Simulation summary

formula  symmetry  system  theory  remark  volume [Å³ per atom]  lab value
Zr4TaNbN6  R3m  -  DFT-r2SCAN  -  11.5  -
VPtAl  F-43m  -  DFT-r2SCAN  -  16.7  -
Ag₃Pt₂Sc₄  P3̄m1, trigonal  -  DFT-r2SCAN  -  18.9  -
GeRhTe₃  R3̄, rhombohedral  -  r2SCAN+D3(BJ)  -  26.7  -
Co₃MoW₂  Pmm2, orthorhombic  biaxially strained by -1.2% in the (010) plane  DFT-r2SCAN  -  12.9  -
PdMnO₄  Cmmm, orthorhombic  -  DFT-r2SCAN  -  9.9  -
NpScSr₂O₆  P2₁/c, monoclinic  -  DFT-r2SCAN  -  14.2  -
SrCuAlSi2S7  P31  -  DFT-r2SCAN  -  21.9  -
EuOs4Sb12  Im-3  -  r2SCAN+rVV10  -  23.9  -
Fe5Al3  Im-3m  -  EAM (force field)  -  12.9  -
AuTeI  P2₁/c, monoclinic  -  DFT-PBE  -  37.6  volume 32.36 Å³/atom (diffraction)
CuTeAsSe  R3m, rhombohedral  -  mBEEF  -  25.7  -
C15Bi2O15W3  P-1  at 1.5 GPa  r2SCAN+rVV10+SOC  doubtful: the cell isn't fully relaxed  15.2  C15Bi2O15W3 (P-1) at ambient pressure: volume 17.61 Å³/atom (diffraction)
InAs₀.₈₈₉Sb₀.₁₁₁  F4̄3m, cubic  chemically disordered alloy  r2SCAN+rVV10  -  28.8  -
zinc-blende CdTe  F-43m  -  HSEsol  -  34.0  volume 34.01 Å³/atom (diffraction)
AlRu₅Hf₄  P4/mmm, tetragonal  -  DFT-r2SCAN  -  16.2  -